First-principles data

Crystal  Symmetry  Case  Functional  Remark  Calculated energy gap [eV]  experiment
Hf5Ni3  P4/mmm  -  PBEsol+DMFT  -  0.00  -
polar orthorhombic HfO2  No. 29  uniaxially strained by -4.5% along [001]  r2SCAN0  -  7.22  unstrained HfO2 (phase not stated): band gap 5.8 eV (approximate value)
Sr2TbPaS6  No. 14  -  HSE06  4f levels left out  3.20  -
NaTl3Mn2Br9  No. 164  -  r2SCAN+U+rVV10  -  0.00  -
Rb2Mg3Cl8  No. 12  -  HSE06  -  6.25  -
VS2  No. 166  (0001) in-plane biaxial strain of +0.8%  r2SCAN+D3(BJ)  -  0.00  -
BaFeNiP2  I-4m2  -  HSE06  -  0.00  -
ThOSe  No. 129  -  r2SCAN+rVV10  -  1.16  band gap 1.65 eV (single crystal, single-crystal optical absorption)
Zr15TcO32  No. 1  -  r2SCAN  -  2.31  -
ScAlCO  P63mc  -  HSE06  -  2.20  -
rhombohedral Bi2Se3  No. 166  uniaxially strained by +2.4% along [11-20]  sX-LDA  -  0.55  unstrained Bi2Se3 (rhombohedral, R-3m): band gap 0.3 eV (single crystal)
CaMg6VO8  No. 123  -  HSE06  -  2.91  -
CdGa2  No. 141  -  HISS  -  0.00  -
Sc2ZrIn  No. 123  (001) in-plane biaxial strain of +1%  LDA  -  0.00  -
RuN3F2  No. 2  -  an optimally tuned hybrid with spin-orbit coupling  -  4.86  -
PbP2O6  No. 162  pressure: 7.5 GPa  HSE06@PBE  -  4.78  -
Ge3Mo2O12  P2/m  -  HSE06  -  2.61  -
SrGe7P12  No. 148  -  HSE06  -  1.57  -
CeMoO4Br  No. 7  -  HSE06  -  2.69  -
Cs2NaAlBi2  No. 72  -  HSE06  -  1.19  -
Sc4RuCo  No. 97  pressure: 6 GPa  AM05  -  0.00  -
LiSmTe2  No. 166  -  HSE06  doubtful  0.25  -
Co4B6O13  I-43m  -  HSE06  -  4.77  -
LiMgAlF6  No. 150  -  HSE06  -  10.47  -
GaSnO2  No. 166  -  HISS+SOC  -  0.00  -
V4Al5  No. 12  -  r2SCAN  -  0.00  -
atokite (Pd3Sn)  -  -  r2SCAN  -  0.00  -
Rb3La3PuS8  No. 166  -  r2SCAN+rVV10  -  0.91  -
BaAgAuGeS4  No. 5  -  r2SCAN+rVV10  -  0.90  -
Rb2AuGaH6  No. 8  -  r2SCAN  -  4.25  -
Fe2CoNi2Ir7  No. 65  superlattice, 1/1 stacking  HSE06  -  0.00  -
LiSi2BN4  Pmn21  -  HSE06  -  5.76  -